CsRbW2O6F2 [P1, No. 1]
functional: HSE06 hybrid DFT
calculated band gap: 3.04 eV

half-Heusler ZrPtGe, at the lattice parameters of TiPtGe
functional: HSE06 hybrid DFT
calculated band gap: 2.01 eV

SnF2 (stannous fluoride) [C2/c, No. 15]
functional: HSE06 hybrid DFT
calculated band gap: 4.22 eV

NaLaTi2O6 (sodium lanthanum titanate) [R32, No. 155]
functional: HSE06 hybrid DFT
calculated band gap: 3.64 eV

Sc3Sb2S [P-3m1, No. 164]
functional: r2SCAN meta-GGA
calculated band gap: 0.00 eV

CaRh2O4 [Pnma, No. 62]
functional: HSE06 hybrid DFT
calculated band gap: 2.77 eV

c-boron nitride, at 8 GPa
functional: B3PW91
calculated band gap: 6.36 eV
experiment: BN (cubic, F-43m) at ambient pressure: band gap 6.4 eV

Mg5In2 [C2/m, No. 12]
functional: DFT (PBEsol)
calculated band gap: 0.00 eV

MgSeO4 (magnesium selenate) [Cmcm, No. 63]
functional: DD-r2SCANH with spin-orbit coupling
calculated band gap: 7.61 eV

Al (aluminum), biaxial ε∥ = -0.8%, (111) plane
functional: AM05
calculated band gap: 0.00 eV
experiment: unstrained Al (Fm-3m): band gap 0 eV (a metal, no gap)

NaInO2 (sodium indate) [R-3m, No. 166]
functional: PBE0@PBE
calculated band gap: 4.19 eV
experiment: band gap 3.9 eV (rhombohedral delafossite, powder, diffuse reflectance spectroscopy)

PbLu2O4 [Cmcm]
functional: r2SCAN meta-GGA
calculated band gap: 2.86 eV

AlSiTe3 [P-31m, No. 162]
functional: HSE06 hybrid DFT
calculated band gap: 1.61 eV

GaAlN2 [P3m1, No. 156]
functional: GW (G0W0@PBE)
calculated band gap: 4.28 eV

Mg2Zn3Se5 [R3m, No. 160]
functional: HSE06 hybrid DFT
calculated band gap: 2.64 eV

SrCa2NSb [P4/mmm, No. 123]
functional: PBE0
calculated band gap: 1.64 eV

TaNbNi4 [P4/mmm, No. 123]
functional: r2SCAN meta-GGA
calculated band gap: 0.00 eV

BaZnF4 (barium zinc fluoride) [I41/a, No. 88]
functional: HSE06 hybrid DFT
calculated band gap: 7.47 eV

Li3SbS3 (lithium thioantimonite) [R3c, No. 161]
functional: DFT (PBE)
calculated band gap: 2.46 eV

IrTeBr [F-43m, No. 216]
functional: DFT (PBE)
calculated band gap: 0.74 eV

Hf3NiSi4 [Pm], +2.25% biaxial strain in the (010) plane
functional: r2SCAN meta-GGA
calculated band gap: 0.00 eV

U3O8 (triuranium octoxide) [P-62m, No. 189]
functional: r2SCAN meta-GGA
calculated band gap: 0.00 eV
experiment: U3O8 (Amm2): band gap 1.89 eV (film, UV-vis spectroscopy)

Sc2V2O7 [Fd-3m, No. 227]
functional: r2SCAN+U
calculated band gap: 0.62 eV

SrZrN2 [P4/nmm]
functional: HSE06 hybrid DFT
calculated band gap: 2.35 eV